Calculations on Fe6Pd12Cu (R-3) with r2SCAN yield a volume of 14.1 Å³ per atom.
Calculations on PtCuGaZn (F-43m) with PBEsol yield a volume of 13.6 Å³ per atom.
Calculations on HfTiCl6 (Fm-3m) with r2SCAN yield a volume of 30.0 Å³ per atom.
With r2SCAN+U, we obtain for Cu2NiF6 (C2/m) a volume of 11.2 Å³ per atom.
With r2SCAN, we obtain for MnPdPtGa (I-4m2) a volume of 14.7 Å³ per atom.
With r2SCAN, we obtain for Sr2AuZn4Si3 (P-4m2) a volume of 19.3 Å³ per atom.
With HSEsol, we obtain for BaPdO2 (Pnma) a volume of 18.2 Å³ per atom.
Calculations on InScAl3N5 (R3m) (-1.2% uniaxial strain along [0001]) with r2SCAN yield a volume of 12.1 Å³ per atom.
Calculations on SC16 gallium arsenide (+1.6% biaxial strain in the (001) plane) with PBEsol yield a volume of 21.2 Å³ per atom. In experiments on unstrained GaAs (F-43m), the volume is 22.59 Å³/atom (diffraction).
Calculations on LaCu2In3 (P6/mmm) with HSEsol yield a volume of 20.8 Å³ per atom.
With r2SCAN, we obtain for Cu12OTe8 (F-43m) a volume of 21.8 Å³ per atom.
With AM05, we obtain for WCu2Al (P4/mmm) a volume of 12.9 Å³ per atom.
Calculations on CsFeH3CP2O10 (P21/c) with r2SCAN+U+rVV10 yield a volume of 12.7 Å³ per atom. When it is measured, the volume is 12.91 Å³/atom (295 K, diffraction).
Calculations on NaLiRuNbO6 (Pc) with r2SCAN yield a volume of 10.8 Å³ per atom.
With r2SCAN+D4, we obtain for TeSeO4 (Ima2) a volume of 15.3 Å³ per atom. In the lab, TeSeO4 (P1) shows a volume of 15.14 Å³/atom (diffraction).
Calculations on Y2FePt3Si4 (P-4m2) with r2SCAN yield a volume of 16.8 Å³ per atom.
With r2SCAN, we obtain for Rh8Zn5B4 (Cmmm) a volume of 11.9 Å³ per atom.
With HSE06, we obtain for Ba2Sr2Cd4Si3Ge (I4mm) a volume of 27.4 Å³ per atom.
Calculations on PdSe2Br2Cl4 (P-1) (at 6 GPa) with PET-OMAD-S+D3(BJ) (machine-learned potential) yield a volume of 20.8 Å³ per atom.
With HSE06, we obtain for Bi4Ta2O11 (P-1) a volume of 14.7 Å³ per atom.
Calculations on Sc6Co2Ru (Immm) with r2SCAN yield a volume of 18.8 Å³ per atom.
With r2SCAN, we obtain for Be2AgGaSe4 (I-42m) a volume of 20.8 Å³ per atom.
With r2SCAN+U, we obtain for CaCu2V2O8 (P21/c) a volume of 13.0 Å³ per atom.
Calculations on Y2Ir2Cu (Immm) (-3% uniaxial strain along [010]) with r2SCAN+SOC yield a volume of 19.4 Å³ per atom.
With r2SCAN, we obtain for NaLiV2O6 (C2/c) a volume of 13.3 Å³ per atom. When it is measured, the volume is 13.27 Å³/atom (diffraction).
Calculations on Ca2NiRhO6 (C2/m) with r2SCAN+U yield a volume of 11.2 Å³ per atom.
With r2SCAN, we obtain for Rb2SiF6 (Fm-3m) a volume of 16.5 Å³ per atom.
With r2SCAN, we obtain for MgZn5Se6 (Cm) a volume of 23.3 Å³ per atom.
With r2SCAN, we obtain for calcite-type aluminum orthoborate (R-3c) a volume of 7.9 Å³ per atom. In the lab, it shows a volume of 7.91 Å³/atom (diffraction).
Calculations on Ra2US4 (Pbam) with r2SCAN+rVV10 yield a volume of 31.1 Å³ per atom.
With PBEsol, we obtain for MoWRh4Cu2 (Cmmm) (remark: doubtful: it relaxed to a cell whose proportions differ from the given one's by over 8%) a volume of 13.4 Å³ per atom.
Calculations on RbLiCdTe2 (I-4m2) with PBEsol yield a volume of 31.2 Å³ per atom.